Experimental results

composition & method & unit cell volume [Å³] \\
\hline
InAs (F-43m, Z = 4, diffraction) & experiment & 220 \\
CePt2In7 (I4/mmm, Z = 2) & experiment & 460 \\
Ba3Nb2CoO9 (P-3m1, Z = 1, powder, 295 K, X-ray diffraction) & experiment & 204 \\
Cs2AgAuCl6 (Fm-3m, 40 atoms per cell, diffraction) & experiment & 1140 \\
MgAg3 (Pm-3m, 4 atoms per cell, diffraction) & experiment & 69 \\
SmH2 (fluorite, Fm-3m, Z = 4) & experiment & 155 \\
Ta6Co16Si7 (Th6Mn23 type (G phase), Fm-3m, 116 atoms per cell) & experiment & 1410 \\
Hg2Mn2SF6 (pyrochlore, Fd-3m, Z = 8, powder) & experiment & 1320 \\
CaCrO4 (ZrSiO4 type, I41/amd, Z = 4) & experiment & 333 \\
CsCu5Se3 (Pmma, Z = 2, 300 K, diffraction) & experiment & 369 \\
Rh3Sc (ordered Cu3Au type, Pm-3m, Z = 1) & experiment & 59 \\
Na3InBi2 (P21/c, Z = 12, diffraction) & experiment & 2180 \\